Simulation summary

Calculations on rhombohedral MgTe (magnesium telluride) (space group R3m, #160) with DFT (PBEsol) yield a directionally averaged linear coefficient of thermal expansion (CTE) at 300 K of 4.123 10⁻⁶/K, a Gruneisen gamma at 300 K of 0.386, a Cp(300 K) of 47.06 J/(mol K) and a 298.15 K entropy of 77.24 J/(mol K). When MgTe (phase not stated) is measured, the standard entropy is 74.5 J/(mol K) (298 K).
With PET-OMAD-S (machine-learned potential), we obtain for CsCl-type RuSc a directionally averaged linear coefficient of thermal expansion (CTE) at 300 K of 8.994 10⁻⁶/K, a Gruneisen gamma at 300 K of 1.555, a Cp(300 K) of 47.28 J/(mol K) and a 298.15 K entropy of 62.12 J/(mol K).
With DFT (r2SCAN), we obtain for zircon-type lanthanum vanadate (LaVO4) a directionally averaged linear coefficient of thermal expansion (CTE) at 300 K of 3.290 10⁻⁶/K, a Gruneisen gamma at 300 K of 0.541, a Cp(300 K) of 113.16 J/(mol K) and a 298.15 K entropy of 125.70 J/(mol K). Measurements on LaVO4 (P21/c) find a linear thermal expansion coefficient of 9.74 10⁻⁶/K (303 to 1173 K, high-temperature powder XRD).
Calculations on rocksalt silver chloride (AgCl) (space group Fm-3m, #225) with DFT (PBEsol) yield a directionally averaged linear coefficient of thermal expansion (CTE) at 300 K of 27.17 10⁻⁶/K, a Gruneisen gamma at 300 K of 2.320, a Cp(300 K) of 51.46 J/(mol K) and a 298.15 K entropy of 95.14 J/(mol K). Experimentally, it has a linear thermal expansion coefficient of 30 10⁻⁶/K (293 to 333 K), a Grüneisen parameter of 2.12 (derived from expansion, compressibility and heat capacity), a heat capacity of 50.8 J/(mol K) (face centered cubic) and a standard entropy of 22.97 cal/(mol K) (298 K, low-temperature calorimetry).
With PET-OMAD-S (machine-learned potential), we obtain for pyrite-type osmium diselenide (OsSe2) a directionally averaged linear coefficient of thermal expansion (CTE) at 300 K of 7.880 10⁻⁶/K, a Gruneisen gamma at 300 K of 1.708, a Cp(300 K) of 70.32 J/(mol K) and a 298.15 K entropy of 88.23 J/(mol K).
With PET-OMAD-S (machine-learned potential), we obtain for tetragonal As4GeMg2Si (space group I-4, #82) a directionally averaged linear coefficient of thermal expansion (CTE) at 300 K of 2.934 10⁻⁶/K, a Gruneisen gamma at 300 K of 0.318, a Cp(300 K) of 181.76 J/(mol K) and a 298.15 K entropy of 253.68 J/(mol K).
With DFT (r2SCAN), we obtain for cubic C4Ge3Si (space group P-43m, #215) a directionally averaged linear coefficient of thermal expansion (CTE) at 300 K of 3.121 10⁻⁶/K, a Gruneisen gamma at 300 K of 0.828, a Cp(300 K) of 124.80 J/(mol K) and a 298.15 K entropy of 99.92 J/(mol K).
With DFT (r2SCAN), we obtain for cubic NbTi (space group Fd-3m, #227) a directionally averaged linear coefficient of thermal expansion (CTE) at 300 K of 10.76 10⁻⁶/K, a Gruneisen gamma at 300 K of 1.919, a Cp(300 K) of 51.46 J/(mol K) and a 298.15 K entropy of 80.04 J/(mol K).